1. FeS6F2 (space group P-1), spins ferromagnetic: r2SCAN+rVV10 volume per atom 18.3 A^3/atom
2. TaNb2MoW12 (space group Fmmm): GGA-PBEsol volume per atom 15.9 A^3/atom
3. BaPd2PtIn4 (space group R-3m): r²SCAN volume per atom 23.5 A^3/atom
4. WRuCu2 (space group I-4m2): GGA-PBEsol volume per atom 12.9 A^3/atom
5. InAl3P2As2 (space group P3m1): PET-MAD-S 1.6 (machine-learned potential) volume per atom 23.0 A^3/atom
6. La2VAl3 (space group R-3m): r²SCAN volume per atom 22.5 A^3/atom
7. C4H5N3O2 (space group P1), at 2 GPa: rVV10 (remark: doubtful: it relaxed to a cell whose proportions differ from the given one's by over 8%) volume per atom 8.5 A^3/atom; vs measured: C4H5N3O2 (P1) at ambient pressure: volume = 9.69 Å³/atom (105 K, diffraction)
8. Sc5Se5S3 (space group P21): r2SCAN+rVV10 volume per atom 23.3 A^3/atom